Br2 V1 (Fd-3m, cubic) by r2SCAN+U+rVV10 -> maximum local magnetic moment 2.57 Bohr magnetons, magnetization 0.00 T, energetic preference for ferromagnetism over the lowest-lying alternative ordering -18 meV per magnetic atom
Ba1 Cr2 I1 O3 (P21/m, monoclinic) by r2SCAN+rVV10 -> maximum local magnetic moment 2.97 Bohr magnetons, magnetization 0.03 T, abs((N_↑ − N_↓)/(N_↑ + N_↓)) at EF 42 %, energetic preference for ferromagnetism over the lowest-lying alternative ordering -98 meV per magnetic atom
BaFeO3 (C2/m) by r2SCAN+U -> maximum local magnetic moment 1.90 Bohr magnetons, magnetization 0.00 T, energetic preference for ferromagnetism over the lowest-lying alternative ordering -1 meV per magnetic atom [expt.: BaFeO3 (cubic perovskite, Pm-3m): saturation moment per atom 0.7 μB (powder, in a saturating field, magnetisation)]
Ca1 N2 Ta1 (P63/mmc, hexagonal) by r2SCAN+rVV10 (remark: the magnetic order is undecided) -> maximum local magnetic moment 0.21 Bohr magnetons, magnetization 0.14 T, abs((N_↑ − N_↓)/(N_↑ + N_↓)) at EF 32 %, energetic preference for ferromagnetism over the lowest-lying alternative ordering 2 meV per magnetic atom